Calculated properties

## BiMn(BO3)2 in No. 2
r2SCAN+U results
elastic constant C11: 325 GPa
elastic constant C12: 121 GPa
elastic constant C13: 107 GPa
elastic constant C22: 253 GPa
elastic constant C23: 101 GPa
elastic constant C33: 164 GPa

## Mg3MoN4 in No. 5
r2SCAN results
optical dielectric constant calculated with r2SCAN: 7.49

## ordered Cs0.5Rb1.5InBr3 in No. 12
r2SCAN+rVV10 results
convex hull distance ΔE_hull: 56 meV per atom
cohesion energy: 2.99 eV per atom
density ρ: 3.83 g/cm3

## Cs3RbTl2F9 in No. 164
r2SCAN results
ε2 at 0.5 eV excluding the intraband (Drude) term: 0.00
ε2 at 0.75 eV excluding the intraband (Drude) term: 0.00
ε2 at 1 eV excluding the intraband (Drude) term: 0.15
ε2 at 1.25 eV excluding the intraband (Drude) term: 1.1
ε2 at 1.5 eV excluding the intraband (Drude) term: 0.88
ε2 at 2 eV excluding the intraband (Drude) term: 0.71

## C20H11NO2 in No. 15
r2SCAN+rVV10 results
absolute value of the nuclear quadrupole coupling constant of nitrogen: 3.92 MHz
highest pure quadrupole resonance frequency of nitrogen: 3.00 MHz

## ScAgSn2 in No. 123
r2SCAN results
elastic constant C11: 95.4 GPa
elastic constant C12: 75.0 GPa
elastic constant C13: 54.6 GPa
elastic constant C33: 124 GPa
elastic constant C44: 16.4 GPa
elastic constant C66: 34.3 GPa

## ordered Ta0.5Nb0.5C in No. 164
r2SCAN results
cell volume per atom: 13.1 Å³ per atom

## Zr4Ni2In5 in No. 10
r2SCAN results
DOS(EF): 0.45 per eV per atom

## IrGe in Pnma
BEEF-vdW results
ΔEf: -0.27 eV per atom
observed: formation enthalpy = -66.2 kJ/mol (by direct synthesis calorimetry)

## 2D heterostructure InOBr/BiOBr
r2SCAN+rVV10 results
adhesion energy: 9.72 meV/Å²
van der Waals gap: 3.51 Å
interfacial dipole: 0.0106 eV

## BiTaO4 in No. 63
HSE06 results
energy at which optical absorption first reaches 10 per micrometre: 5.056 eV
reflectance (589 nm): 12.11 %
589 nm refractive index: 2.067
optical extinction coefficient at a wavelength of 589 nm: 0.000
193 nm refractive index: 2.577
optical extinction coefficient at a wavelength of 193 nm: 0.831

## ordered Hf0.2Ti0.8Te2 in No. 164, As_Te (site 5 of 5), 1 in 30
rVV10 results
electronic density of states near the Fermi level (within about 0.4 eV): 0.499 states/eV per atom

## Ra2CrNpO6 in No. 225
HSE06 results
size of the largest magnetic moment inside any chromium atomic sphere: 2.49 Bohr magnetons
size of the largest magnetic moment inside any neptunium atomic sphere: 1.82 Bohr magnetons

## InPO4 (001) with a MoSe2 (0001) overlayer
r2SCAN+rVV10 results
minimum distance across the interface d_min: 2.77 Å

## PrFeO3 in No. 62
r2SCAN+U results
remark: 4f moments left out
maximum on-site magnetic moment: 3.93 Bohr magnetons
μ0M: 0.00 T
ferromagnetic stabilization energy relative to the lowest competing magnetic order: -234 meV per magnetic atom
observed: saturation magnetisation = 0.0071 T (orthorhombically distorted perovskite)

## Zr6PdBi2 in No. 189
r2SCAN results
bulk elastic modulus: 114 GPa

## C6H3ClF5N in No. 2
r2SCAN+rVV10 results
convex hull distance ΔE_hull: 255 meV per atom
cohesion energy: 4.73 eV per atom
density ρ: 1.91 g/cm3

## P21 HfZrO4(001) [ferroelectric hafnia (100)] on I222 Ag2BaSnS4(001)
r2SCAN+rVV10 with HSE06 band edges results
Ev(film) - Ev(substrate): -3.11 eV
Ec(film) - Ec(substrate): 1.29 eV

## TaSnPt2Se8 in Pm, sheet, 1 layer
r2SCAN+D3(BJ) results
cleaving energy: 0.38 J/m^2

## LaHfP2 in R-3m
r2SCAN results
bulk elastic modulus: 109 GPa

## (011)-oriented LaIr2B2 surface in No. 70
r2SCAN results
surface energy per unit area: 1.74 J/m^2

## Ba2Pd4GaSb3 in P-4m2
r2SCAN results
average Bader charge of Ba: 1.28 e
average Bader charge of Pd: -0.64 e
average Bader charge of Ga: 0.23 e
average Bader charge of Sb: -0.09 e

## YCCl in No. 12
the RPA on the rivals' mixture (on r2SCAN's orbitals) results
RPA energy with respect to decomposition products: 55 meV per atom

## alpha-Y2NCl3
r2SCAN results
ΔEf: -2.46 eV per atom

## VMo2Se2S4 in No. 156
r2SCAN+rVV10 results
effective density of states in the valence band at 300 K: 1.6e+19 cm⁻³
separation of the two highest valence bands in the VBM spin channel: 0.14 eV
energy separation between the spin-up and spin-down valence-band maxima: 0.05 eV

## AuF4 in No. 43
r2SCAN results
ΔEf: -0.99 eV per atom

## Mg4Se3S in Pmm2
HSE06 results
computed minimum direct band gap: 3.72 eV
computed Eg^SOC: 3.62 eV

## SeO2 in P42/mbc, at 4.5 GPa
r2SCAN+D4 results
median energy of optical excitations: 7.302 eV

## CaZr2TeO8 in No. 65, F_O, site 4i at 0 0.32 0
r2SCAN with HSE06 band edges results
number of unpaired electrons per defect of charge +1: 0.00
number of unpaired electrons per defect of charge 0: 1
number of unpaired electrons per defect of charge -1: 0.00

## Ni3Cu in No. 12
r2SCAN results
EFG tensor eigenvalue Vzz for Cu: -0.58 ×10²¹ V/m²
EFG asymmetry parameter η at the Cu site: 0.69
absolute value of the nuclear quadrupole coupling constant of copper: 3.09 MHz
highest pure quadrupole resonance frequency of copper: 1.66 MHz

## HfMo3Mn8 in P3m1
r2SCAN results
largest on-site spin moment (sphere-integrated): 3.01 Bohr magnetons

## Mg2Be3S4Se in Imm2
DD-r2SCANH results
computed smallest valence-to-conduction band gap at the same k-point: 4.401 eV